Calculated properties

In the lab, GeO2 (P42/mnm) shows an electronic permittivity of 4.4 (along c). When rutile GeO2 (P42/mnm) is calculated with DFT-r2SCAN, the most intense Raman peak is 691 cm^-1, the percentage share of the strongest Raman line in the spectrum's area is 85, the scattering efficiency of the strongest Raman line is 55 ×10⁻⁹ per cm per sr, the total Raman scattering efficiency is 64 ×10⁻⁹ per cm per sr and the average high-frequency dielectric constant ε∞ is 4.01.
When BiAuSeS (R3m) is calculated with r²SCAN+rVV10 and r²SCAN, the most intense Raman peak is 378 cm^-1, the percentage share of the strongest Raman line in the spectrum's area is 53, the scattering efficiency of the strongest Raman line is 3000 ×10⁻⁹ per cm per sr, the total Raman scattering efficiency is 5600 ×10⁻⁹ per cm per sr and the average high-frequency dielectric constant ε∞ is 9.52.
We ran DFT-r2SCAN on Y2MgSnO6 (R3) and found that its most intense Raman peak is 639 cm^-1, its percentage share of the strongest Raman line in the spectrum's area is 33, its scattering efficiency of the strongest Raman line is 76 ×10⁻⁹ per cm per sr, its total Raman scattering efficiency is 230 ×10⁻⁹ per cm per sr and its average high-frequency dielectric constant ε∞ is 3.80.
We ran DFT-r2SCAN on Ca3MoO6 (R-3) and found that its most intense Raman peak is 778 cm^-1, its percentage share of the strongest Raman line in the spectrum's area is 21, its scattering efficiency of the strongest Raman line is 170 ×10⁻⁹ per cm per sr, its total Raman scattering efficiency is 810 ×10⁻⁹ per cm per sr and its average high-frequency dielectric constant ε∞ is 4.00.
We ran DFT-r2SCAN on Cu3TaTe2S2 (Cmm2) and found that its most intense Raman peak is 218 cm^-1, its percentage share of the strongest Raman line in the spectrum's area is 32, its scattering efficiency of the strongest Raman line is 2600 ×10⁻⁹ per cm per sr, its total Raman scattering efficiency is 8300 ×10⁻⁹ per cm per sr and its average high-frequency dielectric constant ε∞ is 7.21.
When MgHg2Te3 (Cmc21) is calculated with r²SCAN+rVV10 and r²SCAN, the most intense Raman peak is 98 cm^-1, the percentage share of the strongest Raman line in the spectrum's area is 30, the scattering efficiency of the strongest Raman line is 730 ×10⁻⁹ per cm per sr, the total Raman scattering efficiency is 2400 ×10⁻⁹ per cm per sr and the average high-frequency dielectric constant ε∞ is 8.76.